GW (G0W0 from HSE06) gives cubic BaSi$_{2}$ a theoretical least direct gap of 0.44 eV, a quasiparticle weight at valence top of 0.76, a quasiparticle weight at conduction bottom of 0.76, a theoretical band gap with spin-orbit coupling of 0.42 eV and a theoretical least direct gap with spin-orbit coupling of 0.42 eV. In the lab, BaSi2 (Pnma) shows a smallest direct gap of 1.39 eV (film, 500 nm, 295 K, direct absorption edge from photocurrent spectrum). In the lab, BaSi2 (phase not stated) shows a band gap of 1.3 eV (indirect, approximate). r2SCAN gives LiReO4 (P-1) a distance to the next valence band of 0.00 eV. HSE06 gives a lutetium self-interstitial in Lu$_{2}$ZrO$_{5}$ (Cmcm) a transition level above valence band (+3/+1) of 4.63 eV, a transition level below conduction band (+3/+1) of 1.17 eV, a transition level above valence band (+1/0) of 5.34 eV and a transition level below conduction band (+1/0) of 0.46 eV. HSE06 predicts that K3Bi3USe8 (R-3m) has a theoretical least direct gap of 2.23 eV. r2SCAN+rVV10 gives amorphous Ge8Te78Se14 (remark: a learned potential made the glass) a harmonic heat capacity (100 K) of 0.176 J/(g K), a harmonic heat capacity (150 K) of 0.195 J/(g K), a harmonic heat capacity (200 K) of 0.202 J/(g K), a harmonic heat capacity (250 K) of 0.206 J/(g K), a harmonic heat capacity (300 K) of 0.209 J/(g K) and a harmonic heat capacity (400 K) of 0.211 J/(g K). HSE06 predicts that Ba$_{3}$Pt$_{2}$O$_{9}$ (R$\bar{3}$c) has a theoretical band gap of 0.00 eV. r2SCAN predicts that InBO$_{2}$ (P4$_{1}$) has an energy above hull of 76 meV/atom, a cohesive energy of 5.50 eV/atom and a density of 4.30 g/cm³. r2SCAN with independent particles and HSE06's gap, where absorption reaches 1 per μm predicts that garnet-type Sr$_{3}$Sc$_{2}$Ge$_{3}$O$_{12}$ has a photon energy at which absorption reaches 1 per μm of 5.44 eV. r2SCAN gives Mg$_{4}$In$_{5}$Ga (P4/mmm) an elastic constant (C11) of 76.0 GPa, an elastic constant (C12) of 33.8 GPa, an elastic constant (C13) of 32.5 GPa, an elastic constant (C33) of 84.2 GPa, an elastic constant (C44) of 14.3 GPa and an elastic constant (C66) of 20.1 GPa. LDA predicts that Ca$_{2}$Ni$_{3}$Ga (R$\bar{3}$m) has a formation energy of -0.37 eV per atom. r2SCAN with HSE06 band edges gives an oxygen-site vacancy in IrV$_{3}$O$_{9}$ (C2/c) (8f position, fractional coordinates 0.1, 0.39, 0.91, synthesis conditions most favouring the defect) (remark: further charges may be stable) a formation energy with Fermi level at valence band top (charge 0) of 2.04 eV. r2SCAN gives Co2CuGe (I4/mmm) a log moment slope with log volume of 2.79 and a hydrostatic bulk modulus of 170 GPa.